Calculated properties

ScSe2 in No. 12 by r2SCAN shifted to the HSE06 gap => computed onset above band gap 1.11 eV, onset of direct absorption at 10 per μm 2.25 eV, direct absorption at 589 nm 4.7 per μm, efficiency of an ideal solar cell 0.5 μm thick by direct absorption 8.2 %
cubic ZnIn2S4 in Fd-3m, Ni on Zn's site by r2SCAN with HSE06 band edges => zero phonon line (electron capture at charge +1) 1.81 eV, relaxation energy (electron capture at charge +1) 0.30 eV, mean phonon energy (electron capture at charge +1) 34 meV, lower bound on the Huang Rhys factor (electron capture at charge +1) 9.1, classical barrier to nonradiative capture (electron capture at charge +1) 1.87 eV, emission peak if radiative (electron capture at charge +1) 1.51 eV
RbInO2 in No. 166 by SevenNet-0 (machine-learned potential) => lowest optical phonon at the zone centre (negative if imaginary) 72.64 cm⁻¹
La3SiN in P4/mbm by r2SCAN+rVV10 => unscreened plasma energy of free electrons 3.16 eV, least unscreened plasma energy over polarisations 2.98 eV, lowest plasmon 11.80 eV, sunlight absorbed by an opaque piece 52 %, daylight through a 10 nm film 30 %, width of hyperbolic range 0.00 eV
ZrNi15Sb4 in No. 123 by r2SCAN => mean Bader charge (Zr) 1.58 e, mean Bader charge (Ni) -0.18 e, mean Bader charge (Sb) 0.29 e
Ca2Zn4S5Se in P3m1 by r2SCAN => computed band gap 1.89 eV
CoNpF6 in No. 12 by r2SCAN+U => electron density of states mass 41 m_e, effective density of conduction states at 300 K 6.6e+21 per cm³, distance to the next conduction band of its spin 0.13 eV, hole mass 48 m_e, hole density of states mass 31 m_e, effective density of valence states at 300 K 4.3e+21 per cm³
CmZn3As3 in No. 148 by r2SCAN => mean Bader charge (Cm) 1.60 e, mean Bader charge (Zn) 0.55 e, mean Bader charge (As) -1.09 e
K2Cu2IrO6 in No. 166 by r2SCAN+U => nearest neighbours (Cu–O) 1.82 Å, nearest neighbours (Ir–O) 1.91 Å, nearest neighbours (K–O) 2.76 Å
Li3NpGe2Se6 in C2/m by r2SCAN => largest spin moment within a sphere 3.03 μB
Sc4Ta2O11 in P-1 by PBEsol => volume 11.0 Å³/atom
LaMg4Ag2 in No. 65 by r2SCAN => elastic constant (C44) 31.6 GPa, elastic constant (C55) 28.1 GPa, elastic constant (C66) 30.4 GPa
YbCl2 in Pbca by r2SCAN => mean Bader charge (Yb) 1.62 e, mean Bader charge (Cl) -0.81 e
Na7O2(PO4) in No. 72 by r2SCAN => energy above hull 43 meV/atom, cohesive energy 3.89 eV/atom, density 2.48 g/cm³
InGaO3 II by PBEsol => density 6.687 g/cm³, mean distance to the nearest neighbour 1.991 Å, lattice constant a 3.326 Å, lattice constant c 12.05 Å, mean distance from the In site to its 6 nearest neighbours 2.190 Å; vs experimental value: a = 3.31, c = 12.039 Å (database record of J. Inorg. Nucl. Chem. 30)
CaLaMnRuO6 in No. 7 by r2SCAN+U shifted to the HSE06 gap => computed onset above band gap 0.01 eV, onset of direct absorption at 10 per μm 1.07 eV, direct absorption at 589 nm 9.9 per μm, efficiency of an ideal solar cell 0.5 μm thick by direct absorption 26.0 %
CoNi3SiGe in P3m1, at 6 GPa by PBEsol => density of states within about 0.2 eV of the Fermi level 0.556 states/eV per atom
K2Li2PaS4 in No. 12 by r2SCAN => volume 23.8 Å³/atom
AlB2N3 in Cmc21 by r2SCAN (remark: without LO-TO splitting) => highest zone-center phonon frequency 1130 cm-1
CdI2-type ZrSe2, V_Zr by r2SCAN+rVV10 with HSE06 band edges => transition level above valence band (+2/0) 0.01 eV, transition level below conduction band (+2/0) 0.95 eV, transition level above valence band (0/-2) 0.65 eV, transition level below conduction band (0/-2) 0.32 eV
Sr3RhTi2O9 in P-3m1 by r2SCAN => states at the Fermi level per eV per atom of its element (Sr 4d) 0.035, states at the Fermi level per eV per atom of its element (Rh 4d) 2.04, states at the Fermi level per eV per atom of its element (Ti 3d) 0.037, states at the Fermi level per eV per atom of its element (O 2p) 0.20
SrIrGaAl3 in No. 51 by r2SCAN => permittivity at 633 nm (ε1) 17, permittivity at 633 nm (ε2) 23
P-3m1 HfSe2(0001) on P63mc CdS(11-20) by r2SCAN+rVV10 => work of separation 0.25 J/m², shortest distance across 3.44 Å, interface dipole -0.26 eV
Rb3MnCl6 in No. 14 by r2SCAN+U+rVV10 => energy above hull 43 meV/atom, density 2.87 g/cm³
Nb3C2P in No. 194 by PBEsol => bulk modulus 266 GPa
Ba2Sr7 in No. 162 by r2SCAN => shear modulus 6.1 GPa, Young's modulus 15.3 GPa, Poisson ratio 0.26, density 2.77 g/cm³, hydrostatic bulk modulus 10.6 GPa, universal anisotropy index 4.5
Mg4GaGe3 in No. 25 by r2SCAN => field gradient Vzz (Ga) -2.33 ×10²¹ V/m², field gradient's asymmetry (Ga) 0.23, quadrupole coupling size (Ga) 9.65 MHz, highest NQR line (Ga) 4.87 MHz
Na2TiO3 in No. 15, electron carriers by HSE06 + SOC => highest power factor over relaxation time (300 K) 9.3 ×10¹⁰ W/(m K² s), highest power factor over relaxation time (600 K) 16 ×10¹⁰ W/(m K² s), highest power factor over relaxation time (900 K) 18 ×10¹⁰ W/(m K² s)
Tl2TcBr6 in No. 225 by HSE06 => computed least direct gap 2.44 eV
BaAg2BiP in P4/nmm by r2SCAN+rVV10 => resistivity times mean free path along worst axis 256 ×10⁻¹⁶ Ω m²
Ba2S3 in No. 8 by r2SCAN+rVV10 => distance to the next valence band 0.26 eV
AgAlS2 in P3m1, Ge substituting for Al, 25% Ge by HSE06 => computed gap between filled and empty levels 0.000 eV